Calculated properties

Ag2In2TeSe3 (C2), at 300 K by r²SCAN+rVV10 → lattice thermal conductivity 0.67 W/(m K), isotopically pure lattice thermal conductivity 0.67 W/(m K), lattice thermal conductivity in 100 nm grains 0.55 W/(m K), lattice thermal diffusivity 0.48 mm²/s, isochoric heat capacity 1.38 MJ/(m³ K), heat capacity weighted anharmonic linewidth percent of frequency 6.5
hexagonal yttrium indate (P6_3cm, #185), at T = 300 K by r²SCAN → lattice thermal conductivity (a) 12 W/(m K), lattice thermal conductivity (b) 12 W/(m K), lattice thermal conductivity (c) 13 W/(m K)
BaAl4O7 (Pmn21), at 600 K by r²SCAN → lattice thermal conductivity 1.8 W/(m K), isotopically pure lattice thermal conductivity 1.8 W/(m K), lattice thermal conductivity in 100 nm grains 1.8 W/(m K), lattice thermal diffusivity 0.67 mm²/s, isochoric heat capacity 2.71 MJ/(m³ K), heat capacity weighted anharmonic linewidth percent of frequency 4.7
RbGdSe2 (R-3m, #166), at T = 300 K by r²SCAN+rVV10 → lattice thermal conductivity (a) 4.0 W/(m K), lattice thermal conductivity (b) 4.0 W/(m K), lattice thermal conductivity (c) 2.2 W/(m K)
Rb2CoFeS4 (Fddd, #70), at T = 300 K by r²SCAN+rVV10 (remark: These force constants put the top of the spectrum at 394 cm⁻¹, where frozen waves give 440, so the fit is doubtful) → lattice thermal conductivity 1.4 W/(m K), isotopically pure lattice thermal conductivity 1.4 W/(m K), lattice thermal conductivity in 100 nm grains 1.2 W/(m K), lattice thermal diffusivity 0.95 mm²/s, isochoric heat capacity 1.49 MJ/(m³ K), heat capacity weighted anharmonic linewidth percent of frequency 3.2
NaSi3BO8 (P-1), at 300 K by r²SCAN → lattice thermal conductivity 3.8 W/(m K), isotopically pure lattice thermal conductivity 3.8 W/(m K), lattice thermal conductivity in 100 nm grains 2.9 W/(m K), lattice thermal diffusivity 1.7 mm²/s, isochoric heat capacity 2.18 MJ/(m³ K), heat capacity weighted anharmonic linewidth percent of frequency 2.6
rubidium neodymium tetraphosphate (RbNdP4O12) (C2/c, #15), at T = 600 K by r²SCAN → lattice thermal conductivity (a) 0.98 W/(m K), lattice thermal conductivity (b) 0.95 W/(m K), lattice thermal conductivity (c) 0.87 W/(m K)
SiPN3 (P2_1, #4), at T = 600 K by r²SCAN → lattice thermal conductivity 44 W/(m K), isotopically pure lattice thermal conductivity 44 W/(m K), lattice thermal conductivity in 100 nm grains 21 W/(m K), lattice thermal diffusivity 15 mm²/s, isochoric heat capacity 2.99 MJ/(m³ K), heat capacity weighted anharmonic linewidth percent of frequency 0.85
iron monogermanide (FeGe) (C2/m, #12), at T = 600 K by r²SCAN (remark: metallic, and in good metals electrons carry most of the heat; the lattice part leaves out scattering by electrons, so may be too high) → lattice thermal conductivity 2.4 W/(m K), isotopically pure lattice thermal conductivity 2.4 W/(m K), lattice thermal conductivity in 100 nm grains 2.1 W/(m K), lattice thermal diffusivity 0.84 mm²/s, isochoric heat capacity 2.87 MJ/(m³ K), heat capacity weighted anharmonic linewidth percent of frequency 3.9
CuMnCrS4 (Imma, #74), at T = 600 K by r²SCAN (remark: metallic, and in good metals electrons carry most of the heat; the lattice part leaves out scattering by electrons, so may be too high) → lattice thermal conductivity 6.8 W/(m K), isotopically pure lattice thermal conductivity 6.8 W/(m K), lattice thermal conductivity in 100 nm grains 3.8 W/(m K), lattice thermal diffusivity 2.9 mm²/s, isochoric heat capacity 2.36 MJ/(m³ K), heat capacity weighted anharmonic linewidth percent of frequency 2.2
FeScIn2O6 (R3, #146), at T = 300 K by r²SCAN+U → lattice thermal conductivity 11 W/(m K), isotopically pure lattice thermal conductivity 11 W/(m K), lattice thermal conductivity in 100 nm grains 6.0 W/(m K), lattice thermal diffusivity 4.1 mm²/s, isochoric heat capacity 2.76 MJ/(m³ K), heat capacity weighted anharmonic linewidth percent of frequency 1.9
strontium difluoride (SrF2) (P-62m, #189), at T = 300 K by r²SCAN → lattice thermal conductivity 2.0 W/(m K), isotopically pure lattice thermal conductivity 2.0 W/(m K), lattice thermal conductivity in 100 nm grains 1.7 W/(m K), lattice thermal diffusivity 0.76 mm²/s, isochoric heat capacity 2.58 MJ/(m³ K), heat capacity weighted anharmonic linewidth percent of frequency 5.3; vs expt.: SrF2 (Fm-3m): thermal conductivity = 8.5 W/(m K) (single crystal)
β-lithium orthophosphate, at T = 300 K by r²SCAN → lattice thermal conductivity (a) 16 W/(m K), lattice thermal conductivity (b) 13 W/(m K), lattice thermal conductivity (c) 21 W/(m K)
KVO2(SO4) (P212121), at 300 K by r²SCAN → lattice thermal conductivity (b) 0.79 W/(m K), lattice thermal conductivity (c) 0.82 W/(m K)
dilithium manganese silicate (Li2MnSiO4) (Pc, #7), at T = 300 K by r²SCAN+U → lattice thermal conductivity 7.7 W/(m K), isotopically pure lattice thermal conductivity 7.8 W/(m K), lattice thermal conductivity in 100 nm grains 4.8 W/(m K), lattice thermal diffusivity 2.9 mm²/s, isochoric heat capacity 2.69 MJ/(m³ K), heat capacity weighted anharmonic linewidth percent of frequency 1.6
gadolinium orthosilicate (Gd2SiO5) (P2_1/c, #14), at T = 300 K by r²SCAN → lattice thermal conductivity 1.8 W/(m K), isotopically pure lattice thermal conductivity 1.8 W/(m K), lattice thermal conductivity in 100 nm grains 1.6 W/(m K), lattice thermal diffusivity 0.76 mm²/s, isochoric heat capacity 2.36 MJ/(m³ K), heat capacity weighted anharmonic linewidth percent of frequency 3.6; vs expt.: thermal conductivity = 4.5 W/(m K) (monoclinic, single crystal, 303 K, undoped)
CaCd2Sb2 (P-3m1, #164), at T = 300 K by r²SCAN+rVV10 → lattice thermal conductivity (a) 2.4 W/(m K), lattice thermal conductivity (b) 2.4 W/(m K), lattice thermal conductivity (c) 1.8 W/(m K); vs expt.: thermal conductivity = 1.06 W/(m K) (295 K, less the electrons' part, measured total less a negligible Wiedemann-Franz part)
InAl2P3 (Cc, #9), at T = 600 K by r²SCAN → lattice thermal conductivity (a) 11 W/(m K), lattice thermal conductivity (b) 9.5 W/(m K), lattice thermal conductivity (c) 11 W/(m K)
Sr3Lu4O9 (R3, #146), at T = 300 K by r²SCAN → lattice thermal conductivity (a) 3.9 W/(m K), lattice thermal conductivity (b) 3.9 W/(m K), lattice thermal conductivity (c) 4.3 W/(m K)
GaSe2 (P-1, #2), at T = 300 K by r²SCAN+rVV10 → lattice thermal conductivity 4.0 W/(m K), isotopically pure lattice thermal conductivity 4.1 W/(m K), lattice thermal conductivity in 100 nm grains 3.0 W/(m K), lattice thermal diffusivity 2.6 mm²/s, isochoric heat capacity 1.53 MJ/(m³ K), heat capacity weighted anharmonic linewidth percent of frequency 1.5
CaMgB14 (Imma, #74), at T = 600 K by r²SCAN → lattice thermal conductivity 12 W/(m K), isotopically pure lattice thermal conductivity 13 W/(m K), lattice thermal conductivity in 100 nm grains 8.5 W/(m K), lattice thermal diffusivity 2.9 mm²/s, isochoric heat capacity 4.14 MJ/(m³ K), heat capacity weighted anharmonic linewidth percent of frequency 0.77
Ba2BiInSe5 (Cmc2_1, #36), at T = 300 K by r²SCAN+rVV10 → lattice thermal conductivity (a) 2.1 W/(m K), lattice thermal conductivity (b) 0.72 W/(m K), lattice thermal conductivity (c) 0.87 W/(m K)
KNa2BO3 (Pmmn, #59), at T = 300 K by r²SCAN → lattice thermal conductivity 2.3 W/(m K), isotopically pure lattice thermal conductivity 2.3 W/(m K), lattice thermal conductivity in 100 nm grains 2.0 W/(m K), isochoric heat capacity 2.34 MJ/(m³ K)
NaNd3GeS7 (P6_3, #173), at T = 300 K by r²SCAN → lattice thermal conductivity 2.2 W/(m K), isotopically pure lattice thermal conductivity 2.2 W/(m K), lattice thermal conductivity in 100 nm grains 1.5 W/(m K), lattice thermal diffusivity 1.3 mm²/s, isochoric heat capacity 1.70 MJ/(m³ K), heat capacity weighted anharmonic linewidth percent of frequency 1.7
CsVP2S7 (C2, #5), at T = 300 K by r²SCAN → lattice thermal conductivity (a) 1.1 W/(m K), lattice thermal conductivity (b) 0.66 W/(m K), lattice thermal conductivity (c) 0.23 W/(m K)
ordered ZnSiAs0.5P1.5 (C2, #5), at T = 600 K by r²SCAN → lattice thermal conductivity 10 W/(m K), isotopically pure lattice thermal conductivity 10 W/(m K), lattice thermal conductivity in 100 nm grains 4.3 W/(m K), lattice thermal diffusivity 5.1 mm²/s, isochoric heat capacity 2.03 MJ/(m³ K), heat capacity weighted anharmonic linewidth percent of frequency 1.6
Y2Si4CN6 (P2_1/c, #14), at T = 600 K by r²SCAN → lattice thermal conductivity (a) 2.3 W/(m K), lattice thermal conductivity (b) 1.8 W/(m K), lattice thermal conductivity (c) 2.3 W/(m K)
BaMn2O4 (P2_1/m, #11), at T = 600 K by r²SCAN+U → lattice thermal conductivity (a) 5.6 W/(m K), lattice thermal conductivity (b) 1.9 W/(m K), lattice thermal conductivity (c) 1.9 W/(m K)
lautite (CuAsS), at T = 300 K by r²SCAN → lattice thermal conductivity 8.5 W/(m K), isotopically pure lattice thermal conductivity 8.6 W/(m K), lattice thermal conductivity in 100 nm grains 3.9 W/(m K), lattice thermal diffusivity 4.3 mm²/s, isochoric heat capacity 1.98 MJ/(m³ K), heat capacity weighted anharmonic linewidth percent of frequency 2.2
CoMnAlO4 (P4_122, #91), at T = 300 K by r²SCAN+U → lattice thermal conductivity 16 W/(m K), isotopically pure lattice thermal conductivity 16 W/(m K), lattice thermal conductivity in 100 nm grains 8.3 W/(m K), lattice thermal diffusivity 5.3 mm²/s, isochoric heat capacity 2.98 MJ/(m³ K), heat capacity weighted anharmonic linewidth percent of frequency 1.4
ordered Mg0.75Zn0.25O (Cmmm, #65), at T = 300 K by r²SCAN → lattice thermal conductivity 19 W/(m K), isotopically pure lattice thermal conductivity 20 W/(m K), lattice thermal conductivity in 100 nm grains 11 W/(m K), lattice thermal diffusivity 5.6 mm²/s, isochoric heat capacity 3.38 MJ/(m³ K), heat capacity weighted anharmonic linewidth percent of frequency 1.5
SrCu(TeO3)2 (C2/c, #15), at T = 600 K by r²SCAN → lattice thermal conductivity 1.4 W/(m K), isotopically pure lattice thermal conductivity 1.4 W/(m K), lattice thermal conductivity in 100 nm grains 1.2 W/(m K), lattice thermal diffusivity 0.58 mm²/s, isochoric heat capacity 2.34 MJ/(m³ K), heat capacity weighted anharmonic linewidth percent of frequency 6.0